First-principles data

## KCuAsO4 (I-4, #82)
r2SCAN results
average volume per atom: 15.0 Å^3/atom

## Cs3Zn4Sb5O18 (R32, #155)
r2SCAN+rVV10 results
average volume per atom: 17.3 Å^3/atom

## Cs2Hg3Sn2S8 (P-1, #2)
r2SCAN+rVV10 results
average volume per atom: 29.0 Å^3/atom

## Cs2KBiF6 (Fm-3m)
HSE06 results
average volume per atom: 22.7 Å^3/atom
measured: volume 21.83 Å³/atom (diffraction)

## BiTiS2 (P63/mmc, #194)
r2SCAN results
average volume per atom: 22.0 Å^3/atom

## In2AlAs3 (I-4m2)
r2SCAN results
average volume per atom: 26.5 Å^3/atom

## CrNbVO6 (P-421m, #113)
r2SCAN+U results
average volume per atom: 10.5 Å^3/atom

## omeiite (OsAs2)
r2SCAN results
average volume per atom: 17.1 Å^3/atom
measured: volume 16.82 Å³/atom (diffraction)

## UNiRuSi2 (P4/nmm, #129)
r2SCAN results
average volume per atom: 15.8 Å^3/atom

## ScPtIn (P-62m, #189)
r2SCAN results
average volume per atom: 19.4 Å^3/atom

## LaCu2 (P6/mmm, #191), at a pressure of 5 GPa
optB88-vdW results
average volume per atom: 19.5 Å^3/atom
measured: LaCu2 (P6/mmm) at ambient pressure: volume 20.81 Å³/atom (diffraction)

## BaLaIr4 (F-43m, #216)
PBE results
average volume per atom: 19.9 Å^3/atom